roubaultite (Cu$_2$U$_3$O$_8$(CO$_3$)$_2$(OH)$_2$·4H$_2$O)
functional: r2SCAN+rVV10
magnetic moment per atom: 0.05 Bohr magnetons per atom

BaLaCo2O5 (P4/mmm)
functional: r2SCAN+rVV10
magnetic moment per atom: 0.65 Bohr magnetons per atom

BaCoO3 (Cmcm)
functional: r2SCAN+U
magnetic moment per atom: 0.00 Bohr magnetons per atom

Nb$_2$Co$_3$Ni$_3$ (#47)
functional: r2SCAN
magnetic moment per atom: 0.09 Bohr magnetons per atom

SrCaIr$_2$Fe$_2$Ge$_4$ (#21)
functional: MS-B86bl
magnetic moment per atom: 0.33 Bohr magnetons per atom

Mg$_3$CrAu$_{12}$ (#123)
functional: r2SCAN
magnetic moment per atom: 0.28 Bohr magnetons per atom

CsIn2CrCl6 (Pmn21)
functional: r2SCAN+U+rVV10
magnetic moment per atom: 0.00 Bohr magnetons per atom

LiOsF6 (R-3)
functional: LAK
magnetic moment per atom: 0.38 Bohr magnetons per atom

nickel carbonate (NiCO$_3$) (#167)
functional: MS2
remark: in its own antiferromagnetic order
magnetic moment per atom: 0.00 Bohr magnetons per atom

CoRu$_2$S$_4$ (#160)
functional: r2SCAN
remark: the magnetic order is undecided
magnetic moment per atom: 0.00 Bohr magnetons per atom

BaZnVF7 (P21/c)
functional: r2SCAN+U
magnetic moment per atom: 0.20 Bohr magnetons per atom

MnFe$_3$Co$_3$Pt (#99), -2% equibiaxial strain in (001)
functional: LDA
remark: not the ground state; doubtful
magnetic moment per atom: 0.49 Bohr magnetons per atom

CrV$_2$Te$_4$ (#12)
functional: r2SCAN
magnetic moment per atom: 1.14 Bohr magnetons per atom

Ba$_2$RuZnO$_6$ (#225), +2% axial strain in the [111] direction
functional: r2SCAN
remark: not the ground state
magnetic moment per atom: 0.20 Bohr magnetons per atom

Ta$_5$As$_4$ (#87)
functional: r2SCAN+rVV10
magnetic moment per atom: 0.00 Bohr magnetons per atom

La$_3$Hg$_{13}$ (#38)
functional: r2SCAN
magnetic moment per atom: 0.00 Bohr magnetons per atom

GdPd$_3$ (#221)
functional: HSEsol
magnetic moment per atom: 1.77 Bohr magnetons per atom
experiment: saturation moment per atom = 1.75 μB (cubic AuCu3 type, 1.8 K, isothermal magnetisation)

CsNiTiOF$_5$ (#74)
functional: r2SCAN+U
magnetic moment per atom: 0.00 Bohr magnetons per atom

Ag$_6$VF$_{12}$ (#148)
functional: r2SCAN
magnetic moment per atom: 0.00 Bohr magnetons per atom

SrLa7 (Immm)
functional: r2SCAN
magnetic moment per atom: 0.00 Bohr magnetons per atom

CrTaSe$_4$ (#10)
functional: r2SCAN+rVV10
magnetic moment per atom: 0.00 Bohr magnetons per atom

Ca$_2$LaMg$_3$ (#123)
functional: r2SCAN
magnetic moment per atom: 0.00 Bohr magnetons per atom

Ac$_3$N$_2$ (#166)
functional: r2SCAN+D4
magnetic moment per atom: 0.00 Bohr magnetons per atom

sodium hexafluorostannate (Na$_2$SnF$_6$) (#136)
functional: r2SCAN0
magnetic moment per atom: 0.00 Bohr magnetons per atom

UOsGa$_5$ (#123)
functional: optB88-vdW+SOC
magnetic moment per atom: 0.00 Bohr magnetons per atom

HfFeNiSi$_2$(100) surface (#119), 7.4 Å slab
functional: r2SCAN
magnetic moment per atom: 0.49 Bohr magnetons per atom

TaWCuAl$_3$ (#186)
functional: r2SCAN
magnetic moment per atom: 0.00 Bohr magnetons per atom

CrF3 (R-3c)
functional: PBEsol
remark: in its own antiferromagnetic order
magnetic moment per atom: 0.00 Bohr magnetons per atom

LaFe$_4$Si$_2$ (#129)
functional: r2SCAN
magnetic moment per atom: 0.67 Bohr magnetons per atom

MgCuAs (#129)
functional: r2SCAN
magnetic moment per atom: 0.00 Bohr magnetons per atom

Ta$_2$Be$_3$Zn (#166)
functional: r2SCAN+rVV10
magnetic moment per atom: 0.00 Bohr magnetons per atom

C15 ZrZn2 (Fd-3m)
functional: r2SCAN
magnetic moment per atom: 0.37 Bohr magnetons per atom
experiment: saturation moment per atom = 0.0523 μB (polycrystal, zero field, extrapolated from 2-4 T, magnetization)